* rhombohedral Ni3C [R-3c]: r²SCAN bulk modulus B 216 GPa
* orthorhombic perovskite LaGaO3: PET-MAD, Reuss's bound at 300 K, on a structure that the potential relaxed and DFT didn't bulk modulus B 163 GPa [observed: bulk modulus = 172 GPa (isothermal equation of state from diffraction to 2.2 GPa)]